Calculated properties

Q: What does HSE06+SOC give for electrons in Mg6HfO8 in Fm-3m?
A: The Seebeck coefficient at 300 K (doping 1e+18 per cm³) is -365 μV/K, the Seebeck coefficient at 300 K (doping 1e+19 per cm³) is -179 μV/K and the Seebeck coefficient at 300 K (doping 1e+20 per cm³) is -52 μV/K.

Q: What does r2SCAN meta-GGA give for hexagonal Ge3Sr2Zn in #194?
A: The mean Bader charge (Sr) is 1.38 e, the mean Bader charge (Zn) is -0.13 e and the mean Bader charge (Ge) is -0.87 e.

Task: estimate the GGA-PBEsol result for In3B2AsSb4 in R3m.
Answer: bulk modulus 56 GPa

Q: What does derived from AMSET without the carriers' screening of phonons (r2SCAN's bands fitted to HSE06's, with spin-orbit coupling), and from the phonons' Boltzmann equation (r2SCAN) give for AgCuSc2Te4 in R3m (temperature: 900, bands: hse06, carriers: electrons, doping: 19)?
A: The peak figure of merit with electrons at 900 K for the lattice scaled from 300 K is 2.12.

Task: estimate the r2SCAN+rVV10 result for MgPd(110) (Pm-3m)/BiOF(001) (P4/nmm) (remark: this method failed a lab check: work of separation).
Answer: work of separation 0.817 J/m²

Q: What does r2SCAN+U give for colquiriite-type CaF6LiNi?
A: The electron mass (in the ab plane) is 31 m_e.

Task: estimate the r2SCAN meta-GGA result for tetragonal CInSc2Y in #123.
Answer: field gradient Vzz (In) 4.37 ×10²¹ V/m², field gradient's asymmetry (In) 0.00, quadrupole coupling size (In) 81.7 MHz, highest NQR line (In) 13.6 MHz and field gradient Vzz (C) 0.02 ×10²¹ V/m²

Q: What does r2SCAN meta-GGA give for monoclinic Nb6Ta2Zr in #12?
A: The field gradient Vzz (Zr) is -3.52 ×10²¹ V/m², the field gradient's asymmetry (Zr) is 0.72, the quadrupole coupling size (Zr) is 15.0 MHz, the highest NQR line (Zr) is 4.15 MHz, the field gradient Vzz (Ta) is 6.20 ×10²¹ V/m² and the field gradient's asymmetry (Ta) is 0.43.

Q: What does r2SCAN, with independent particles give for monoclinic Hg2Te5Tl5 in #12 (gap: HSE06, wavelength: 193, period: 100, width: 30, height: 150)?
A: The film's refractive index n at 193 nm is 0.95 and the film's extinction coefficient k at 193 nm is 1.69.

Task: estimate the HISS result for L12 Fe3Ga in Pm-3m (+0.75% uniaxial strain along [111]) (remark: doubtful: the cells may be in different spin or electronic states, so their differences needn't come from the stated change).
Answer: density of states within about 0.2 eV of the Fermi level 0.363 states/eV per atom, spin polarisation near the Fermi level -34.97 % and largest spin moment on one atom 2.926 μB
Measurements on unstrained Fe3Ga (Fm-3m) find an ordered moment of 1.7 μB (for Fe).

Task: estimate the MACE-MPA-0 (machine-learned potential) result for trigonal Cu5PtTi4 in #156.
Answer: bulk modulus 125 GPa

Q: What does r2SCAN+D3(BJ) give for orthorhombic BrI2LiNa2 in #63 (remark: doubtful)?
A: The hole mass (harmonic mean over directions) is 0.915 m_e.